Formula, Symmetry, Case, Theory, Remark, Result, lab value
monoclinic Zr8CO3, "C2/m, monoclinic", -, r2SCAN, -, Zr 4d PDOS at EF (states/eV/Zr atom) 0.73; C 2p PDOS at EF (states/eV/C atom) 0.23; O 2p PDOS at EF (states/eV/O atom) 0.071, -
orthorhombic Cr3Ir5, "Amm2, orthorhombic", -, r2SCAN, -, modulus of rigidity (G) 162 GPa; Young's modulus E 402 GPa, -
orthorhombic Ir3Ge4, "Pnma, orthorhombic", -, r2SCAN, -, Ir 5d PDOS at EF (states/eV/Ir atom) 0.14; Ge 4s PDOS at EF (states/eV/Ge atom) 0.024; Ge 4p PDOS at EF (states/eV/Ge atom) 0.076, -
tetragonal Ag2CdGeTe4, "I-42m, tetragonal", -, r2SCAN+rVV10, -, Ge–Te nearest-neighbor distance 2.62 Å; Ag–Te nearest-neighbor distance 2.75 Å; Cd–Te nearest-neighbor distance 2.86 Å, -
rhombohedral Na2Mn3Cl8, "R-3m, rhombohedral", -, r2SCAN+U, -, mean-field ordering temperature 9.2 K; Curie–Weiss temperature 6.8 K, "Curie-Weiss temperature -4.6 K (from the magnetic susceptibility, on a powder)"
monoclinic Ca5MnSe6, "C2/m, monoclinic", at a temperature of 600 K, r2SCAN+rVV10, -, median free path ℓ of the phonons that carry heat 17 nm; median velocity of the phonons responsible for heat conduction 2.5 km s⁻¹; median phonon scattering time for heat-carrying modes 6.8 ps, -
monoclinic BaPd2In2, "P2_1/m, monoclinic", -, r2SCAN+rVV10, -, theoretical Eg 0.00 eV, -
triclinic Li2AgPtCl8, "P-1, triclinic", -, r2SCAN, -, magnetization M 0.00 μB per atom, -
CuCr4GeS8, F-43m, -, r2SCAN, -, n(Cu 3d) per atom summed over filled states 9.7; occupied Cu 3d band center relative to the Fermi level -2.45 eV; n(Cr 3d) per atom summed over filled states 4.7; occupied Cr 3d band center relative to the Fermi level -3.18 eV; n(Ge 4s) per atom summed over filled states 1.6; occupied Ge 4s band center relative to the Fermi level -9.09 eV, -
half-Heusler MgNiBi, F-43m, -, r2SCAN, -, vibrational free energy F_vib at T = 50 K 28 meV/atom; vibrational free energy F_vib at T = 100 K 23 meV/atom; vibrational free energy F_vib at T = 200 K 2 meV/atom; vibrational free energy F_vib at T = 298 K -30 meV/atom; vibrational free energy F_vib at T = 600 K -172 meV/atom; vibrational free energy F_vib at T = 1000 K -420 meV/atom, -
cubic TaZn2, "Fd-3m, cubic", -, r2SCAN, -, isotropic Poisson ratio (VRH) 0.238; polycrystalline longitudinal sound velocity 5.132 km s⁻¹; isotropic aggregate VS 3.008 km s⁻¹; elastic-constant Debye temperature TD 406.9 K, -
monoclinic Sc2WN4, "Cm, monoclinic", -, r2SCAN, -, theoretical smallest direct gap 2.25 eV, -
WTe2, P-6m2, -, HSE06, -, ion-clamped dielectric constant 12.9; optical index n 3.59; double refraction 1.486; R (below Eg) 0.319; high-frequency polarizability α∞ 15.2 Å³ per formula unit, -
rhombohedral ordered Mg0.5Hg0.25Zn0.25S, "R3m, rhombohedral", R3m atomic arrangement with 10% mixed pairs, r2SCAN, -, E_form -1.10 eV atom⁻¹, -
hexagonal YRuB, "P-6m2, hexagonal", -, r2SCAN, -, ⟨ε2^inter⟩ (800–2500 nm) 41, -
CsNaHgSe2, Cmme, -, HSE06, -, theoretical smallest direct gap 2.98 eV; theoretical Eg^SOC 2.82 eV; theoretical spin-orbit-corrected direct band-gap energy 2.93 eV, -
Pt5Cu3, P4/mmm, -, r2SCAN, -, V/N 13.9 Å^3/atom, -
tetradymite-type Bi2Te2Se, "R-3m, rhombohedral", [11-20]–[1-100] shear strain: +3.6%, evGW0@r2SCAN, -, "theoretical direct gap Eg,dir 0.621 eV", "unstrained Bi2Te2Se (kawazulite, rhombohedral tetradymite-type, R-3m): band gap 0.28 eV (295 K, infrared transmission)"
monoclinic cesium chromium trichloride, "C2/c, monoclinic", at a temperature of 300 K, r2SCAN+U+rVV10, -, a-axis phonon thermal conductivity κph 0.66 W m-1 K-1; phonon thermal conductivity along b 0.60 W m-1 K-1; lattice part of the thermal conductivity along c 1.2 W m-1 K-1, -
hexagonal Rb3K3Te4Se2, "P-62m, hexagonal", -, r2SCAN+rVV10, -, hull distance 38 meV/atom; cohesive energy 2.75 eV atom⁻¹; D_calc 3.48 g/cm3; SOC-corrected formation energy -1.023 eV atom⁻¹, -
Mg5AuGa2, Pbam, -, r2SCAN, -, resistivity–mean free path product along the worst axis 15.4 ×10⁻¹⁶ Ω m², -
V5Ru4Rh, P4/mmm, -, r2SCAN, -, interband part of Im ε(ω) at a photon energy of 3 eV 33; interband part of Im ε(ω) at a photon energy of 5 eV 12, -
ZnPdF4, C2/c, -, HSE06, -, theoretical Eg 3.85 eV, -
orthorhombic BaAl2, "Imma, orthorhombic", -, r2SCAN, -, single-crystal elastic constant C44 38.5 GPa; single-crystal elastic constant C55 44.8 GPa; single-crystal elastic constant C66 38.3 GPa, -
Ruddlesden-Popper Sr2HfO4, I4/mmm, -, r2SCAN, -, linear pressure coefficient of Eg 10.6 meV/GPa; theoretical band gap volume deformation potential -1.41 eV; theoretical logarithmic volume derivative of the minimum direct bandgap -0.09 eV; bulk modulus (K) 133 GPa, -
ordered W0.25Mo0.75SeTe, -, "neutral point defect V_{Te} (site 2 of 4) in a sheet, calculated in a cell of 72 atoms", HSEsol, -, theoretical widest band gap in the vicinity of the Fermi level 1.485 eV; theoretical highest occupied to lowest unoccupied eigenvalue gap 1.485 eV, -
w-boron arsenide, -, -, HSE06 with spin–orbit coupling, -, number density of carriers of each sign without doping at 900 K 1.4e+15 cm^-3, -
BaHgS2, Pmc21, -, r2SCAN, -, E_form -1.39 eV atom⁻¹, -
TlRh(SO4)2, C2/m, -, r2SCAN shifted to the HSE06 gap, -, refractive index for 589 nm light polarised at an angle of 34° to the a-axis 1.86; principal refractive index at 589 nm (axis inclined 26° to c) 1.90; refractive index along the b axis at 589 nm 1.90, -
KNiCl3, P63cm, -, r2SCAN+U, -, main component Vzz of the EFG tensor at K 0.80 ×10²¹ V/m²; EFG asymmetry parameter η at the K site 0.41; size of the K NMR quadrupolar coupling CQ 1.16 MHz; max. NQR freq. (K) 0.596 MHz, -
amorphous Si61Ti25Al8Zr6 oxide, -, -, r2SCAN, a learned potential made the glass, εs 7.309, -
monoclinic Ba3Zr2MoO9, "C2/m, monoclinic", -, r2SCAN+U, -, single-crystal elastic constant C11 278 GPa; single-crystal elastic constant C12 96.2 GPa; single-crystal elastic constant C13 115 GPa; single-crystal elastic constant C22 303 GPa; single-crystal elastic constant C23 106 GPa; single-crystal elastic constant C33 277 GPa, -